Computed values

tetragonal NaK₂PO₄ [I4̄] was studied in HSE06+BSE, where its binding energy of the lowest zero-momentum exciton equals 1.172 eV and its n at 589 nm including e–h interaction equals 1.647.

Experiment gives unstrained Ne (solid, Fm-3m) an exciton binding energy of 4.1 eV (Frenkel exciton, gap minus lowest exciton energy). Within HSE06+BSE, cubic Ne [Im3̄m] (+3% (001) biaxial strain) is found to have a binding energy of the lowest zero-momentum exciton of 3.931 eV, an EX (lowest bright state) of 10.74 eV and a n at 589 nm including e–h interaction of 1.163.

tetragonal Cs₂GeF₄Br₂ [I4/mmm] was studied in HSE06+BSE, where its binding energy of the lowest zero-momentum exciton equals 2.142 eV, its EX (lowest bright state) equals 4.067 eV and its n at 589 nm including e–h interaction equals 1.662.

orthorhombic Li₂RbBrCl₂ [Immm] was studied in HSE06+BSE, where its binding energy of the lowest zero-momentum exciton equals 0.886 eV, its EX (lowest bright state) equals 5.240 eV and its n at 589 nm including e–h interaction equals 1.828.

MgSnP2O8 [C2/m] (-1% biaxial strain in the (010) plane) was studied in HSE06+BSE, where its binding energy of the lowest zero-momentum exciton equals 0.702 eV and its n at 589 nm including e–h interaction equals 1.792.

Experiment gives N2 (solid) a refractive index of 1.22 (at 488 nm, 60 K). Within G0W0+BSE, N [Cmcm] is found to have a binding energy of the lowest zero-momentum exciton of 6.372 eV, an EX (lowest bright state) of 12.35 eV and a n at 589 nm including e–h interaction of 1.296.

Within HSE06+BSE, orthorhombic ZrHfBa₂F₁₂ [C222] (+1.5% (100) biaxial strain) is found to have a binding energy of the lowest zero-momentum exciton of 2.466 eV, an EX (lowest bright state) of 7.259 eV and a n at 589 nm including e–h interaction of 1.617.

LiK2AlCl6 [Fm-3m] was studied in HSE06+BSE, where its binding energy of the lowest zero-momentum exciton equals 0.900 eV and its n at 589 nm including e–h interaction equals 1.815.

Within HSE06+BSE, COSe [R3m] (+1.5% biaxial strain in the (10-10) plane) is found to have a binding energy of the lowest zero-momentum exciton of 3.667 eV and an EX (lowest bright state) of 4.013 eV.

In experiments on Sc2Si2O7 (thortveitite, C2/m), the refractive index is 1.756 (single crystal, at 589 nm, least principal value). Within HSE06+BSE, monoclinic Sc₂Si₂O₇ [P2₁/c] is found to have a binding energy of the lowest zero-momentum exciton of 1.430 eV, an EX (lowest bright state) of 5.400 eV and a n at 589 nm including e–h interaction of 1.838.

Within HSE06+BSE, orthorhombic LuCl₃ [Pmmn] (remark: doubtful) is found to have a binding energy of the lowest zero-momentum exciton of 1.204 eV, an EX (lowest bright state) of 4.332 eV, a strong optical absorption onset E_onset at 10 μm⁻¹ of 4.174 eV, a reflectivity at 589 nm of 9.824 % and an optical constant n at 589 nm of 1.913.

Within G0W0+BSE, cubic HfSiO₄ [F4̄3m] is found to have a binding energy of the lowest zero-momentum exciton of 1.239 eV and a n at 589 nm including e–h interaction of 1.583.

Measurements on CaO2 (tetragonal, I4/mmm) find a refractive index of 1.895 (at 589 nm). monoclinic CaO₂ [C2/c] was studied in G0W0+BSE, where its binding energy of the lowest zero-momentum exciton equals 2.018 eV and its n at 589 nm including e–h interaction equals 1.813.

Within HSE06+BSE, delafossite AlCuO₂ [R3̄m] is found to have a binding energy of the lowest zero-momentum exciton of 0.565 eV, an EX (lowest bright state) of 3.594 eV and a n at 589 nm including e–h interaction of 2.462.

orthorhombic AlSnF₅ [Immm] was studied in HSE06+BSE, where its binding energy of the lowest zero-momentum exciton equals 1.847 eV, its EX (lowest bright state) equals 3.593 eV, its strong optical absorption onset E_onset at 10 μm⁻¹ equals 3.411 eV, its reflectivity at 589 nm equals 7.471 % and its optical constant n at 589 nm equals 1.752.

Within HSE06+BSE, rhombohedral NbAg₃Se₃Te [R3m] is found to have a binding energy of the lowest zero-momentum exciton of 0.550 eV.

Within HSE06+BSE, M'-YTaO4 [P2/c] (+1.2% shear strain between [010] and [001]) is found to have a binding energy of the lowest zero-momentum exciton of 1.107 eV, an EX (lowest bright state) of 5.497 eV and a n at 589 nm including e–h interaction of 2.183.

Within HSE06+BSE, trigonal CaSrPCl [P3m1] is found to have a binding energy of the lowest zero-momentum exciton of 0.667 eV and an EX (lowest bright state) of 2.293 eV.

Within HSE06+BSE, orthorhombic Zr₂CaSrO₆ [Imm2] is found to have a binding energy of the lowest zero-momentum exciton of 0.528 eV and a n at 589 nm including e–h interaction of 2.095.

gamma-P₃N₅ (under an applied pressure of 16 GPa) was studied in HSE06+BSE, where its binding energy of the lowest zero-momentum exciton equals 0.453 eV and its n at 589 nm including e–h interaction equals 2.334.

In experiments on unstrained VYO4 (tetragonal, I41/amd), the refractive index is 2.1 (single crystal, average index). Within HSE06+BSE, wakefieldite (VYO₄) (strained +1.5% in shear between [001] and [100]) is found to have a binding energy of the lowest zero-momentum exciton of 1.062 eV, an EX (lowest bright state) of 4.071 eV and a n at 589 nm including e–h interaction of 2.101.

Experiment gives C2N2 (Pbca) a refractive index of 1.462 (film, at 670 nm, 100 K, two-laser interferometry). Within G0W0+BSE, C2N2 [Pbca] (-1% biaxial strain in the (001) plane) is found to have a binding energy of the lowest zero-momentum exciton of 3.999 eV, an EX (lowest bright state) of 6.400 eV and a n at 589 nm including e–h interaction of 1.539.

Within G0W0+BSE, rhombohedral Sc₂MgGeO₆ [R3] is found to have a binding energy of the lowest zero-momentum exciton of 0.741 eV, an EX (lowest bright state) of 6.677 eV and a n at 589 nm including e–h interaction of 1.992.

rhombohedral CdCN₂ [R3̄m] was studied in HSE06+BSE, where its binding energy of the lowest zero-momentum exciton equals 0.448 eV and its n at 589 nm including e–h interaction equals 2.162.